Calculated properties

* Li₂Si₅O₁₁ (space group #5): r²SCAN+rVV10 volume 13.5 Å³ per atom
* MnPoF6 (space group Fm-3m): PBE+U theoretical minimum direct band gap 3.84 eV
* CsLiWO₄ (space group #216): PBE D_calc 4.11 g/cm³, signed distance to the hull of all other phases (positive above) -48 meV per atom, crystal binding energy relative to isolated atoms 5.61 eV/atom
* Os (space group #194): PBEsol volume 13.9 Å³ per atom [observed: volume = 13.98 Å³/atom (diffraction)]
* marcasite FeS₂ (space group #58), under 10 GPa: PET-OMAD-S (machine-learned potential) κl,avg (300 K) 89.75 W m-1 K-1, lattice thermal conductivity (κxx + κyy + κzz)/3 at room temperature with one isotope per element 96.50 W m-1 K-1 [observed: FeS2 (Pa-3) at ambient pressure: thermal conductivity = 47.8 W/(m K) (single crystal, 295 K)]
* CoAgAl3 (space group P3m1): LAK density of states within about 0.2 eV of the Fermi energy 0.248 states/eV per atom
* In₃Sn (space group #139): PET-OMat-S (machine-learned potential) Voigt–Reuss–Hill shear modulus 5.04 GPa, aggregate Young's modulus Y (VRH) 14.47 GPa, elastic stiffness constant C11 40.34 GPa, elastic stiffness constant C12 37.58 GPa, elastic stiffness constant C13 36.45 GPa, elastic stiffness constant C33 41.88 GPa
* Na₃BF₆ (space group #225): r²SCAN+rVV10 (remark: without LO-TO splitting) top zone-centre optical mode 656 cm⁻¹
* NaTlSe (space group #62): HSE06+D3 theoretical minimum direct band gap 1.69 eV, D_calc 6.42 g/cm³
* CsUSe₃ (space group #221): r²SCAN+rVV10 D_calc 6.22 g/cm³, signed distance to the hull of all other phases (positive above) -30 meV per atom, crystal binding energy relative to isolated atoms 4.46 eV/atom
* Mo6IrSi (space group Pm-3): PBE bulk modulus K 266 GPa
* ordered Zn₀.₅Cd₀.₅Se (space group #160), V_Cd×, calculated in a cell of 28 atoms: vdW-DF-C09 (remark: doubtful: the moment doesn't fit the electron count, so bands are partly filled on this k-mesh) M_tot per cell 0.529 μB, largest atomic spin magnetic moment 0.097 μB
* KInSbH (space group #156): r2SCAN theoretical energy gap 1.12 eV
* BiSbTe₃, ultrathin sheet, ε_biax = +1% in plane: PBEsol lowest optical-branch frequency at the BZ center (negative for an imaginary mode) 41.71 cm⁻¹
* ordered Mg₀.₂₅Zn₀.₇₅S (space group #156), ε = -3.6% along [0001], all other strain components zero: PBEsol total (electronic + ionic) dielectric constant 8.1
* Na₈AuSc₇O₁₆ (space group #12): r2SCAN signed distance to the hull of all other phases (positive above) 43 meV per atom
* Mg2NiH4 (space group Fddd): r2SCAN volume 9.2 Å³ per atom [observed: Mg2NiH4 (C2/m): volume = 9.81 Å³/atom (diffraction)]
* YOBr (space group P4/nmm): vdW-DF3-opt2 D_calc 5.15 g/cm³, signed distance to the hull of all other phases (positive above) -100 meV per atom
* hcp Hf (space group #194): PBE lowest optical-branch frequency at the BZ center (negative for an imaginary mode) 80.88 cm⁻¹
* Na2ZrCl6 (space group P212121): r²SCAN+rVV10 volume 25.7 Å³ per atom
* Al₂GaSe₂S, ultrathin sheet: PET-OMat-S (machine-learned potential) enthalpy of formation -0.72 eV/atom
* Ti₆PtAuN₂ (space group #225): r2SCAN enthalpy of formation -1.24 eV/atom
* RaBaNi₂O₆ (space group #187): r²SCAN+U Debye velocity vD 2.18 km/s, fastest elastic wave speed in any crystal direction 6.19 km/s, minimum acoustic velocity v_min over all propagation directions 1.15 km/s, polycrystalline specific acoustic impedance ρv_L 31.2 MRayl, Cahill's glass limit of the phonon thermal conductivity at room temperature 0.78 W m-1 K-1
* LuYAl₂O₆ (space group #44), V_Lu×, calculated in a cell of 40 atoms: PBE M_tot per cell 3 μB, largest atomic spin magnetic moment 0.487 μB